Simulation summary

Within rVV10, mitrofanovite Pt₃Te₄ (remark: without LO-TO splitting) is found to have a highest-frequency Γ mode without LO–TO splitting of 144 cm⁻¹. Measurements on Pt3Te4 (R-3m) find a highest zone-centre phonon of 187.2 cm⁻¹ (film, Raman). FeC6H2O4N2·2H2O (P-1) was studied in r²SCAN+rVV10 (remark: without LO-TO splitting), where its highest-frequency Γ mode without LO–TO splitting equals 3451 cm⁻¹. Within HSEsol, ordered Mg₀.₂₅Cd₀.₇₅SiP₂ (#9) (remark: without LO-TO splitting) is found to have a highest-frequency Γ mode without LO–TO splitting of 518 cm⁻¹. NbPt2 (Immm) (+0.8% biaxial strain in the (001) plane) was studied in SOGGA11 (remark: without LO-TO splitting), where its highest-frequency Γ mode without LO–TO splitting equals 174 cm⁻¹. Within r2SCAN, PtF₄ (#43) (remark: without LO-TO splitting) is found to have a highest-frequency Γ mode without LO–TO splitting of 670 cm⁻¹. BiSnAu (#156) was studied in PET-OMat-S (machine-learned potential) (remark: without LO-TO splitting), where its highest-frequency Γ mode without LO–TO splitting equals 125 cm⁻¹. CuPdBa₂ (#160) was studied in HSE06 (remark: without LO-TO splitting), where its highest-frequency Γ mode without LO–TO splitting equals 145 cm⁻¹. ordered CuIn₀.₅Ga₀.₅S₂ (#121) was studied in PBEsol (remark: without LO-TO splitting), where its highest-frequency Γ mode without LO–TO splitting equals 357 cm⁻¹. Within PBEsol, Sr3GeO (Pm-3m) (on the lattice of Ca3GeO) (remark: without LO-TO splitting) is found to have a highest-frequency Γ mode without LO–TO splitting of 408 cm⁻¹. PdBa₂ (#139) (in the unit cell of Sr₂Pd) was studied in MACE-MPA-0 (machine-learned potential) (remark: without LO-TO splitting), where its highest-frequency Γ mode without LO–TO splitting equals 109 cm⁻¹. Sn₄Si₃C (#156) was studied in PBEsol (remark: without LO-TO splitting), where its highest-frequency Γ mode without LO–TO splitting equals 535 cm⁻¹. Within r²SCANh, PbSiO₃ (#221) (remark: without LO-TO splitting) is found to have a highest-frequency Γ mode without LO–TO splitting of 574 cm⁻¹. Ir₂LaSrP₂ (#164) was studied in PET-MAD-S 1.6 (machine-learned potential) (remark: without LO-TO splitting), where its highest-frequency Γ mode without LO–TO splitting equals 302 cm⁻¹. Within r2SCAN, Ag₅Ir₂ (#12) (remark: without LO-TO splitting) is found to have a highest-frequency Γ mode without LO–TO splitting of 192 cm⁻¹. Within PET-MAD-S 1.6 (machine-learned potential), IrBa₂O₄ (#139) ((110)-plane biaxial strain: +0.5%) (remark: without LO-TO splitting) is found to have a highest-frequency Γ mode without LO–TO splitting of 557 cm⁻¹. Within r2SCAN, CsAg (Pm-3m) (remark: without LO-TO splitting) is found to have a highest-frequency Γ mode without LO–TO splitting of 60 cm⁻¹.